LDA+U gives CuAlF₅ (#71) a net magnetic moment μ of 0.1 μB per atom.
PBEsol gives Rh₃PO₇ (#160) (fixed Co₃PO₇ cell) a computed energy band gap of 0.0 eV.
r2SCAN+rVV10 with HSE06 band edges gives an I antisite on the As site (I(As)) in Ca₈AsP₃I₄ (#166) (at the chemical potential limit most favorable to the defect) (remark: further charges may be stable) a defect formation energy ΔHD,q (q = +2, EF = EV) of -2.77 eV and a defect formation energy ΔHD,q (q = +1, EF = EV) of -0.68 eV.
vdW-DF2 predicts that rock-salt AgBr has a zone-center TO phonon frequency of 68.1 cm^-1. In the lab, it shows a zone-centre TO phonon of 79.63 cm⁻¹.
r2SCAN+U predicts that PbFe(BO₃)₂ (#148) has a total DOS at the Fermi energy calculated with SOC of 0.06 per eV per atom.
r²SCAN predicts that Cr2MnRu (Pmmm) has a μ_Mn of 3.49 Bohr magnetons.
r²SCAN gives Gd₃O₄Br (#63) a Vzz(Br) of -7.29 ×10²¹ V/m², an asymmetry parameter of the electric field gradient at Br of 0.60, a Br NQCC (absolute value) of 54.4 MHz and a highest ν_NQR(Br) of 28.8 MHz.
r²SCAN gives SrYPt₂ (#38) a λe-ph of 0.206 and an electron mean free path λ (300 K) of 12.42 nm.
r2SCAN+rVV10 and r2SCAN predicts that InAlP2S8 (P222) has a Frohlich coupling strength for holes of 1.76, a hole polaron binding energy of 64 meV, an effective mass of the hole polaron of 2.0 m0 and a ⟨ħω_LO⟩ of 36 meV.
B3LYP gives Y₈CrV₇O₃₂ (#82) (remark: the magnetic order is undecided) a largest atomic magnetic moment of 0.78 Bohr magnetons and a saturation magnetic polarisation Js of 0.02 T.
r²SCAN gives wollastonite (CaSiO₃) (#2) (at a temperature of 300 K) an ω at 50% κph accumulation (100 nm grains) of 83 cm^-1 and an ω at 90% κph accumulation (100 nm grains) of 296 cm^-1.
r²SCAN predicts that CeNi9Si4 (I4/mcm) has a Ni–Si nearest-neighbor distance of 2.28 angstrom, a nearest-neighbour spacing d(Ni–Ni) of 2.36 angstrom and a Ce–Ni nearest-neighbor distance of 3.13 angstrom.
PBEsol gives Ir₂MgAl (#123) a bulk elastic modulus of 193 GPa.
r²SCAN gives Sr₂N₃H (#109) a largest atomic magnetic moment of 0.27 Bohr magnetons, a saturation magnetic polarisation Js of 0.00 T and an energetic preference for ferromagnetism over the lowest-lying alternative ordering of -81 meV per magnetic atom.
r²SCAN gives the (100) surface of Bi2Al4O9 (Pbam) (ending in Bi over AlO2) an outward relaxation of surface Bi atoms relative to the slab center of -0.07 angstrom.
r2SCAN+rVV10 gives the (0001) surface plane of Zn₄TlP₃ (#166) a surface ionization energy of 3.6 eV.
r²SCAN gives Ti₂V₂Mo (#12) a (ρλ)_max (worst transport axis) of 16.4 ×10⁻¹⁶ Ω m².
r2SCAN+rVV10 predicts that Na₂HoTmSe₄ (#10) has a Tm–Se nearest-neighbor distance of 2.82 angstrom, a Ho–Se nearest-neighbor distance of 2.84 angstrom and a Na–Se nearest-neighbor distance of 2.98 angstrom.
HSE06 predicts that UBi₂ (#129) has a computed energy band gap of 0.0 eV. Experimentally, it has a band gap of 0 eV (a metal, no gap).
r²SCAN gives a neutral Ti vacancy in Ti3Rh5 (Pbam) (site 2a at 0 0 0, Ti-rich) an energy of formation of 3.5 eV.
r2SCAN with spin–orbit coupling gives electron carriers in Mg₃V₂O₈ (#64) (remark: The electrons are so heavy that they may hop rather than move in bands, which the calculation assumes) a (S²σ/τ)_max at T = 600 K of 11 ×10¹⁰ W/(m K² s).
r2SCAN+rVV10 predicts that gamma-chlorpropamide (C₁₀H₁₃ClN₂O₃S) has a H–N nearest-neighbor distance of 1.02 angstrom, a C–H nearest-neighbor distance of 1.08 angstrom, a C–O nearest-neighbor distance of 1.24 angstrom, a nearest-neighbour spacing d(C–C) of 1.39 angstrom, an O–S nearest-neighbor distance of 1.44 angstrom and a C–Cl nearest-neighbor distance of 1.73 angstrom.
r²SCAN gives Ru2CrGe (Fm-3m) an electron DOS effective mass of 6.2 m0, a Nc at 300 K of 3.8e+20 cm⁻³, an energy difference from the first conduction band to the next with the same spin of 0.00 eV, a hole mass of 0.33 m0, a hole density-of-states effective mass of 0.32 m0 and a Nv at 300 K of 4.6e+18 cm⁻³.
G0W0@r2SCAN gives ordered Ba₀.₈Sr₀.₂O (#87) a G0W0 electron lifetime at 15 eV above the CBM of 1.05 fs.
HSE06 gives CsCd4As3 (P4/mmm) a computed energy band gap of 0.8 eV.
r²SCAN predicts that Cd₃HgS₂Te₂ (#160) has a lowest optical-branch frequency at the BZ center (negative for an imaginary mode) of 18.26 cm^-1 and an in-plane (⊥ c) lattice thermal conductivity at 300 K of 1.471 W m-1 K-1.
r²SCAN gives Sc3Mg2Ru (Cmmm) a free-carrier plasma frequency of 2.36 eV, an rms electron group velocity at EF of 3.38 ×10⁵ m/s, a bulk resistivity × electron mean free path of 32.8 ×10⁻¹⁶ Ω m², a smallest principal plasma frequency of 2.04 eV, a plasma frequency along the direction where it is highest of 2.73 eV and a resistivity–mean free path product along the best axis of 26.2 ×10⁻¹⁶ Ω m².
r2SCAN+rVV10 gives a MoP₂ (111) (Cmc2₁)/ZnSe (110) (F4̄3m) junction (remark: this method failed a lab check: work of separation) a work of separation W_sep of 0.911 J/m².
r2SCAN+rVV10 with HSE06 band edges gives CdS (110) (F4̄3m) covered by TaB (010) (Cmcm) (remark: this method failed a lab check: a barrier's change between two metals on one substrate) an electron injection barrier of -0.05 eV and a hole injection barrier of 2.16 eV.
r²SCAN predicts that LiPd₂In (#139) has a Vzz(Li) of -0.08 ×10²¹ V/m², an asymmetry parameter of the electric field gradient at Li of 0.00, a Li NQCC (absolute value) of 0.075 MHz, a highest ν_NQR(Li) of 0.037 MHz, a Vzz(Pd) of 5.62 ×10²¹ V/m² and an asymmetry parameter of the electric field gradient at Pd of 0.00.
SevenNet-l3i5 (machine-learned potential) predicts that NbCr₆Mo (#123) has a Voigt–Reuss–Hill shear modulus of 46.16 GPa, a modulus of elasticity (Hill average) of 130.5 GPa, an elastic tensor component C11 of 312.5 GPa, an elastic tensor component C12 of 220.5 GPa, an elastic tensor component C13 of 218.0 GPa and an elastic tensor component C33 of 322.9 GPa.
PBEsol gives TaVPt₆ (#65) (biaxially strained by +2.4% in the (001) plane) a lowest optical-branch frequency at the BZ center (negative for an imaginary mode) of 48.51 cm^-1.